First-principles data

Sr3Al2N4 (Pnna) | r²SCAN with independent particles and HSE06's gap | independent-particle electronic dielectric constant: 4.81 | Abbe value: 17.5 | difference in optical absorption threshold between polarizations: 0.17 eV | theoretical maximum solar cell efficiency for a film 500 nm thick: 1.1 % | optical absorption coefficient α at 589 nm: 0.00 per μm
Bi2 Cl2 F2 O1 (P-1), gap: HSE06, wavelength: 589, thickness: 500 | r²SCAN+rVV10 with independent particles and HSE06's gap | independent-particle electronic dielectric constant: 4.31
chalcopyrite MgSnP2 | r²SCAN with independent particles and r²SCAN's gap | independent-particle electronic dielectric constant: 8.62 | difference in optical absorption threshold between polarizations: 0.08 eV
Si2As6O7 (R-3) | r²SCAN with independent particles and HSE06's gap | independent-particle electronic dielectric constant: 3.97 | Abbe value: 12.1 | difference in optical absorption threshold between polarizations: 0.13 eV | optical absorption coefficient α at 589 nm: 0.00 per μm
B1 Ba3 O3 P1 (P63/mmc) | r²SCAN with independent particles and G0W0's gap | independent-particle electronic dielectric constant: 4.45 | Abbe value: 11.3 | difference in optical absorption threshold between polarizations: 0.10 eV | theoretical maximum solar cell efficiency for a film 500 nm thick: 3.1 % | optical absorption coefficient α at 285 nm: 31.37 per μm
Rb1 Te1 (P-62m) | an independent-particle absorption spectrum (r²SCAN, shifted to HSE06's gap) | independent-particle electronic dielectric constant: 4.09 | difference in optical absorption threshold between polarizations: 0.39 eV | calculated offset of the absorption edge above Eg: 2.04 eV
F4 N1 Sn1 Ta1 (P4) | r²SCAN with independent particles and HSE06's gap | independent-particle electronic dielectric constant: 3.61 | Abbe value: 19.0 | difference in optical absorption threshold between polarizations: 0.51 eV | theoretical maximum solar cell efficiency for a film 500 nm thick: 1.4 % | optical absorption coefficient α at 589 nm: 0.00 per μm
Ba1 Li1 P1 (P4/nmm) | r²SCAN+rVV10 with independent particles and HSE06's gap | independent-particle electronic dielectric constant: 8.66 | difference in optical absorption threshold between polarizations: 0.49 eV | optical absorption coefficient α at 589 nm: 6.60 per μm
Ga3 K1 (I-4m2) | r²SCAN with independent particles and r²SCAN's gap | independent-particle electronic dielectric constant: 27.05 | difference in optical absorption threshold between polarizations: 0.15 eV
B1 F5 In2 (P-1) | r²SCAN with independent particles and HSE06's gap | independent-particle electronic dielectric constant: 3.46 | Abbe value: 10.9 | difference in optical absorption threshold between polarizations: 0.21 eV | optical absorption coefficient α at 589 nm: 0.00 per μm
3R-MoTe2 | an independent-particle absorption spectrum (r²SCAN+D4, shifted to HSE06's gap) | independent-particle electronic dielectric constant: 14.74 | IPA birefringence Δn(0) in the static limit: 0.829 | long-wavelength refractive index (IPA): 3.84 | calculated offset of the absorption edge above Eg: 0.19 eV [experimental value: MoTe2 (2H, P63/mmc): electronic permittivity = 20.3 (in the basal plane, infrared reflectivity), refractive index = 3.3 (at 1550 nm, along c, spectroscopic ellipsometry); MoTe2 (P63/mmc): size of the birefringence = 1.54 (roughly, negative, for light of 1,550 nm, by spectroscopic ellipsometry, on exfoliated multilayer flakes)]
F5 K2 O1 V1 (I4mm) | an independent-particle absorption spectrum (r²SCAN, shifted to HSE06's gap) | independent-particle electronic dielectric constant: 2.55 | Abbe value: 34.8 | difference in optical absorption threshold between polarizations: 0.44 eV | calculated offset of the absorption edge above Eg: 0.54 eV
Br1 Cl1 Sn1 (Pnma) | r²SCAN+rVV10 with independent particles and HSE06's gap | independent-particle electronic dielectric constant: 5.49 | Abbe value: 14.4 | difference in optical absorption threshold between polarizations: 0.30 eV | theoretical maximum solar cell efficiency for a film 500 nm thick: 0.2 % | optical absorption coefficient α at 589 nm: 0.00 per μm
alpha-BaCu2S2 | r²SCAN+rVV10 with independent particles and HSE06's gap | independent-particle electronic dielectric constant: 7.37 | difference in optical absorption threshold between polarizations: 0.27 eV | theoretical maximum solar cell efficiency for a film 500 nm thick: 18.1 % | optical absorption coefficient α at 589 nm: 0.28 per μm
Ag1 Al1 P4 Sn2 (I-4) | r²SCAN+rVV10 with independent particles and HSE06's gap | independent-particle electronic dielectric constant: 10.77 | difference in optical absorption threshold between polarizations: 0.18 eV | optical absorption coefficient α at 589 nm: 11.81 per μm
B2 O21 Sb12 (P1) | r²SCAN with independent particles and HSE06's gap | independent-particle electronic dielectric constant: 4.18 | Abbe value: 19.0 | difference in optical absorption threshold between polarizations: 0.43 eV | theoretical maximum solar cell efficiency for a film 500 nm thick: 1.0 % | optical absorption coefficient α at 589 nm: 0.00 per μm